First-principles data

In experiments on TiBaO3 (perovskite), the band gap is 3.2 eV (approximate, undoped).
Task: estimate the HSE result for monoclinic TiBaO₃ (P2₁/m, monoclinic).
Answer: computed band gap 5.27 eV

Q: What does r²SCAN give for tetragonal Pt₄Y₂P₃ (I4̄m2, tetragonal)?
A: The computed band gap is 0.00 eV.

Q: What does HSE give for trigonal Ra₃Te₂Se (P3̄m1, trigonal)?
A: The computed band gap is 2.59 eV.

Measurements on Mg3SbN (Pm-3m) find a smallest direct gap of 1.3 eV (film, 295 K, optical absorption onset).
Task: estimate the an optimally tuned hybrid with spin-orbit coupling result for antiperovskite Mg₃SbN.
Answer: computed band gap 1.39 eV